First-principles data

Q: What does r²SCAN give for Mg2Si5N8 (space group Cc, monoclinic) (remark: signs depend on the cell's orientation)?
A: The electro-optic tensor element r53 is -0.30 pm/V, the electro-optic tensor element r33 is 0.25 pm/V, the electro-optic tensor element r11 is 0.24 pm/V, the electro-optic tensor element r21 is 0.20 pm/V, the electro-optic tensor element r13 is -0.15 pm/V and the electro-optic tensor element r51 is -0.14 pm/V.

In the lab, MnS (rock salt, Fm-3m) shows a highest zone-centre phonon of 185 cm⁻¹ (infrared reflectance).
Q: What does r2SCAN+rVV10 give for wurtzite manganous sulfide (remark: without LO-TO splitting)?
A: The top zone-centre optical mode is 310 1/cm.

Task: estimate the r²SCAN result for Rb3Tl3CdF8 (space group R-3m, rhombohedral).
Answer: electron effective mass in the ab plane 0.61 m_0 and electron effective mass me* along the c direction 0.44 m_0

Q: What does r²SCAN give for EuNi2As2 (space group I4/mmm)?
A: The reflectivity (450 nm) is 30 %, the reflectivity (550 nm) is 53 %, the reflectivity (633 nm) is 54 % and the reflectivity (650 nm) is 54 %.

Task: estimate the r2SCAN+D3(BJ) result for W3MoS3Se5 (space group P3m1) (at 1.5 GPa).
Answer: lowest Γ-point phonon frequency excluding acoustic modes (imaginary reported as negative) 19.81 1/cm

Task: estimate the GGA-PBEsol result for AgMg2AlS4 (space group I-42m, tetragonal).
Answer: average volume per atom 21.6 Å^3/atom

Task: estimate the HSE06 result for sodium in an interstitial position in bixbyite scandium sesquioxide (remark: further charges may be stable).
Answer: (+/0) thermodynamic transition level above the valence band edge 5.11 eV and (+/0) thermodynamic transition level below the conduction band edge 0.61 eV

Q: What does r2SCAN + spin-orbit coupling give for CuBSeS (space group I212121)?
A: The intrinsic conductivity normalised by the relaxation time τ at 900 K is 0.00014 ×10¹⁸ per Ω m s.

Task: estimate the r2SCAN+rVV10 shifted to the HSE06 gap result for EuGa2Se2S2 (space group Cccm).
Answer: static refractive index n(0) 2.32, electronic contribution to the dielectric constant 5.38, refractive index at 589 nm 2.48, static electronic birefringence 0.185, Δn at 589 nm 0.224 and energy at which direct absorption first reaches 1 per micrometre 2.24 eV

Q: What does r2SCAN + spin-orbit coupling give for rubidium hexafluoronickelate(IV) (Rb2NiF6) (space group Fm-3m, cubic)?
A: The magnitude of the valence-band spin splitting is 0.00 meV, the α (VB spin splitting) is 0.00 eV Å, the conduction-electron spin splitting is 0.00 meV and the conduction-band spin-splitting coefficient α is 0.00 eV Å.

Task: estimate the r2SCAN+rVV10 result for a film of B2 PrMg(111) on indium monoselenide (0001) (P6_3/mmc).
Answer: minimum distance across the interface d_min 2.51 Å and interfacial dipole energy -1.65 eV

Q: What does r²SCAN give for V5Cr (space group Cmmm, orthorhombic)?
A: The MFA critical temperature Tc is 482 K and the θCW is -531 K.

Q: What does GGA-PBEsol give for Li2CoSnO4 (space group P2/m)?
A: The formation energy per atom is -1.57 eV/atom.

Task: estimate the r²SCAN result for strontium tantalum gallium silicate (Sr3Ga3TaSi2O14) (space group P321, trigonal) (T/K = 300).
Answer: phonon thermal conductivity along the a axis 1.4 W m-1 K-1, κ_lat (b axis) 1.4 W m-1 K-1 and phonon thermal conductivity parallel to c 2.4 W m-1 K-1

Experiment gives InN (P63mc) a volume of 15.39 Å³/atom (diffraction).
Task: estimate the r2SCAN+rVV10 result for rocksalt indium mononitride.
Answer: average volume per atom 12.5 Å^3/atom

Task: estimate the r2SCAN-L result for HfVZn (space group P4/nmm, tetragonal).
Answer: density of states N(E) averaged over approximately EF ± 0.2 eV 1.045 states/eV per atom